Simulation summary

crystal  symmetry  case  method  remark  result  lab value
triclinic C39H32CuIOP2  P1, No. 1  -  r2SCAN+rVV10  -  electrons per atom (filled shells, Cu 3d) 9.8; band centre from the valence band top (filled shells, Cu 3d) -1.55 eV; electrons per atom (filled shells, H 1s) 0.7; band centre from the valence band top (filled shells, H 1s) -6.29 eV; electrons per atom (filled shells, C 2p) 2.8; band centre from the valence band top (filled shells, C 2p) -5.36 eV  -
half-Heusler BiCuMg  F-43m, No. 216  -  r2SCAN meta-GGA  -  shear modulus 34 GPa; Young's modulus 88 GPa  -
4H-SiC  P63mc, No. 186  Si-site Ga paired with a Si antisite on the C site (Ga_Si–Si_C)  r2SCAN meta-GGA  Ga_Si–Si_C(+1) can rearrange into a lower defect; Ga_Si–Si_C can rearrange into a lower defect  transition level above valence band (+1/0) 0.29 eV  -
tetragonal Pt5MnAs  P4/mmm, No. 123  -  r2SCAN meta-GGA  -  magnetisation 0.50 T; spin polarisation at Fermi level 21 %  saturation moment per atom 0.5059 μB (tetragonal MgPt5As-type, powder, 1.8 K, field-dependent magnetisation)
GaAs/In0.3125Ga0.6875As0.6875P0.3125, coherently strained to (001)-oriented GaAs  -  -  HSE06 + spin-orbit coupling  -  electron barrier from the first layer into the second -0.090 eV; hole barrier from the first layer into the second 0.030 eV; calculated first layer's gap 1.304 eV; calculated second layer's gap 1.244 eV  -
CsLaSnBr6  P312  -  HSE06 hybrid DFT  -  calculated band gap 4.10 eV  -
triclinic P4O7S  P-1, No. 2  -  r2SCAN+rVV10  -  gap slope with pressure -153 meV/GPa; calculated gap slope with log volume 1.78 eV; calculated least direct gap slope with log volume 1.79 eV; hydrostatic bulk modulus 11.6 GPa  -
ThFe2Ge2  I4/mmm  -  HSE06 hybrid DFT  -  calculated band gap 0.00 eV  -